DFT results

TlTiNbO5 (P21/m, no. 11) by r2SCAN+rVV10 => K_0 63 GPa
zinc-blende SiGe (F-43m) by PET-OMAD-S (machine-learned potential) => K_0 77 GPa
Cu by DFT-LDA => K_0 184 GPa [lab value: bulk modulus = 140 GPa (fcc)]
TlSbTe2 (P-1, no. 2) by r2SCAN+rVV10 => K_0 23 GPa
ThAl2 (Fd-3m, no. 227) by r²SCAN => K_0 86 GPa
TaCoCuAl (P4mm) by MACE-MPA-0 (machine-learned potential) => K_0 181 GPa
Be2SbI (P3m1, no. 156) by PET-OMat-S+D3(BJ) (machine-learned potential) => K_0 30 GPa
β-LiAl (Fd-3m, no. 227) by optB86b-vdW => K_0 48 GPa
ordered Si0.875Ge0.125 (P-43m, no. 215) by GGA-PBEsol => K_0 91 GPa
Na (Im-3m, no. 229) by GGA-PBE => K_0 8 GPa [lab value: bulk modulus = 6.4 GPa (bcc)]
HgCd2F6 (I4/mmm, no. 139) by r²SCAN => K_0 110 GPa
Hf5Ga4Pb (Cmcm, no. 63) by r²SCAN => K_0 124 GPa
YZr3N4 (P4/mmm, no. 123) by r²SCAN => K_0 235 GPa
ordered PdCd0.5Zn0.5 (I4/mmm, no. 139), spin polarization neglected by r²SCAN => K_0 141 GPa
TaAl2 (P6/mmm, no. 191) by PET-OMAD-S (machine-learned potential) => K_0 138 GPa
MoTaCN (P4/mmm, no. 123) by GGA-PBEsol => K_0 352 GPa
B4 MgS by GGA-PBEsol => K_0 58 GPa [lab value: MgS (Fm-3m): bulk modulus = 78.9 GPa (powder, high-pressure equation of state)]
B2 NiGa by GGA-PBE => K_0 152 GPa
CaBe2As2 (P-3m1, no. 164) by GGA-PBEsol => K_0 75 GPa
B2 ZrRu (Pm-3m) by r²SCAN => K_0 192 GPa
ordered Hf0.5Zr0.5N (P-6m2, no. 187) by GGA-PBE => K_0 253 GPa
SrAlGeH (P3m1), +2% biaxial strain in the (0001) plane by GGA-PBEsol => K_0 45 GPa
WV2 (Fd-3m) by MACE-MPA-0 (machine-learned potential) => K_0 219 GPa
CrIr3 (P63/mmc, no. 194), spin polarization neglected by r²SCAN => K_0 363 GPa
TiTaC2 (P4/mmm, no. 123) by r²SCAN => K_0 304 GPa
Hf2AlNbN4 (I-4m2, no. 119) by SevenNet-l3i5 (machine-learned potential) => K_0 269 GPa
fluorite-type HgF2 by PET-OMAD-S (machine-learned potential) => K_0 105 GPa [lab value: bulk modulus = 94.4 GPa (powder, high-pressure X-ray diffraction)]
AlBN2 (P3m1, no. 156), uniaxial strain ε = -0.75% along [1-100] by GGA-PBEsol => K_0 256 GPa
chalcopyrite CuAlS2 (I-42d, no. 122) by PET-OMAD-S (machine-learned potential) => K_0 87 GPa [lab value: bulk modulus = 94 GPa (chalcopyrite)]
BaHgSn (P63/mmc) by r2SCAN+rVV10 => K_0 38 GPa
C15 SmRh2 by GGA-PBE => K_0 148 GPa
TiSiSe (P4/nmm, no. 129) by GGA-PBEsol => K_0 125 GPa